First-principles data

crystal; space group; system; lab value; method; remark; result
palladium platinum cadmium sulfide Pd2PtCd2S8; C2/m; -; -; SG4; -; calculated minimum direct energy gap 0.502 eV
NbRu2Al; Fm-3m; -; -; HISS; doubtful; calculated minimum direct energy gap 0.954 eV
Be2Sn2P3As; C2; -; -; DD-r2SCANH; -; calculated minimum direct energy gap 1.720 eV
Sr2LiZn2Sb3; P63/mmc; at 0.5 GPa; -; B3LYP; doubtful; calculated minimum direct energy gap 0.359 eV
Ba4Ge3O10; I4/mmm; -; -; DFT-HSE06; -; calculated minimum direct energy gap 2.203 eV
NaLiS; P4/nmm; -; -; B3PW91; -; calculated minimum direct energy gap 4.622 eV
iridium gallium sulfide IrGaS; Pmn2_1; -; -; DFT (LDA); -; calculated minimum direct energy gap 0.930 eV
vacancy-ordered double perovskite PdRb2Br6; -; (110) surface plane, 7.3 Å film; -; HISS; -; calculated minimum direct energy gap 2.427 eV
RbHg2AlTe4; I222; -; -; evGW@r2SCAN; -; calculated minimum direct energy gap 2.635 eV
GaIn3P3As; Pm; -1.5% biaxial strain in the (001) plane; -; DFT (LDA); -; calculated minimum direct energy gap 0.449 eV
α-WCl6; -; at 3 GPa; -; HSE06+D3; -; "calculated minimum direct energy gap 2.456 eV; directionally averaged hole effective mass (harmonic mean) 0.863 m_0"
ordered AlP0.5Sb0.5; R3m; at 1 GPa; -; DFT-r2SCAN; -; calculated minimum direct energy gap 0.882 eV
NaLiHfTeO6; R3; -; -; DFT-HSE06; -; "calculated minimum direct energy gap 5.114 eV; median photon energy hν for optical transitions 11.49 eV"
wadsleyite (Mg2SiO4); Imma; -; Mg2SiO4 (forsterite, Pnma): band gap 8.8 eV; GW (G0W0@PBEsol); -; calculated minimum direct energy gap 7.525 eV
3R-MoS2; R3m; +1.5% uniaxial strain along [11-20]; -; B3LYP; -; calculated minimum direct energy gap 2.577 eV
AlGa3Ge4O14; P1; -; -; DFT-HSE06; -; calculated minimum direct energy gap 4.897 eV
cesium thallium fluoride Cs3TlF4; R3m; +2% biaxial strain in the (0001) plane, other dimensions held; -; DFT-HSE06; -; "calculated minimum direct energy gap 5.792 eV; strain energy Es 2.803 meV atom⁻¹; mean in-plane stress (negative in compression) 0.780 GPa"
zinc-blende GaSb; F-43m; +2.4% biaxial strain in the (111) plane, other dimensions held; unstrained GaSb (zinc blende, F-43m): band gap 0.72 eV (300 K, optical absorption); DFT-HSE06; -; calculated minimum direct energy gap 0.354 eV
YNaSe2; P-3m1; -; -; r2SCANh; -; calculated minimum direct energy gap 3.636 eV
cadmium mercury zinc selenide CdHgZn2Se4; P-42m; +1.5% shear strain between [110] and [001]; -; DFT-HSE06; -; "calculated minimum direct energy gap 1.280 eV; strain energy Es 0.552 meV atom⁻¹; shear stress 0.453 GPa"
Ag5Se2Cl; C2/m; +2.4% biaxial strain in the (001) plane; -; MVS; -; calculated minimum direct energy gap 2.010 eV
lead molybdenum tungsten oxide Pb6MoW3O18; R3; on the lattice of Ba6MoW3O18; -; DFT-HSE06; -; calculated minimum direct energy gap 3.739 eV
AgIn2Te3I; Cm; (010) surface, 4.4 Å film; -; DFT-HSE06; -; calculated minimum direct energy gap 2.035 eV
Na2ScInCl6; R3; +1.5% uniaxial strain along [1-100]; -; DFT-HSE06; -; calculated minimum direct energy gap 3.684 eV
Al2In2NP3; Pmm2; -3% uniaxial strain along [010]; -; DFT-PBEsol; doubtful: the gap is so narrow that the bands may be crossed or inverted; calculated minimum direct energy gap 0.149 eV
orthorhombic WO3; Pbcn; at 12 GPa; WO3 (P21/c) at ambient pressure: smallest direct gap 3.5 eV (direct optical gap, photoelectrochemical); TASK; -; calculated minimum direct energy gap 2.528 eV
Na4BeAs2; R-3m; -; -; DD-PBE0+SOC; -; calculated minimum direct energy gap 1.691 eV
titanium mercury chloride Ti2HgCl4; C2/m; at 0.5 GPa; -; HISS+SOC; -; calculated minimum direct energy gap 0.953 eV
ordered MgSe0.5Te0.5; P3m1; +4.5% shear strain between [0001] and [1-100]; -; PBE0; -; calculated minimum direct energy gap 3.264 eV
InBPSb; P3m1; -1.2% uniaxial strain along [1-100]; -; DFT-r2SCAN; -; calculated minimum direct energy gap 0.679 eV
LaOBr; P4/nmm; at 0.5 GPa; LaOBr (P4/nmm) at ambient pressure: optical gap 5.35 eV (powder, diffuse reflectance edge); M06-2X; -; calculated minimum direct energy gap 7.946 eV
YClBr2; C2/m; +2.25% biaxial strain in the (001) plane, other dimensions held; -; DD-r2SCANH; -; calculated minimum direct energy gap 7.238 eV